Computed values

Calculations on rutile hafnium dioxide with r2SCAN, harmonic yield a lowest zone-centre optical mode frequency calculated with r2SCAN (negative if imaginary) of 96 cm-1, a largest vibrational wavenumber at the Brillouin-zone centre (r2SCAN, LO shift omitted) of 801 cm-1, a lowest cell-doubling phonon frequency (r2SCAN, negative if imaginary) of 53 cm-1, a largest imaginary phonon frequency (r2SCAN, given as negative, 0 if none) of 0 cm-1, a maximum phonon wavenumber at the r2SCAN level of 801 cm-1 and an average phonon frequency (r2SCAN) of 349 cm-1. Measurements on HfO2 (P21/c) find a highest zone-centre phonon of 773 cm⁻¹ (Raman scattering).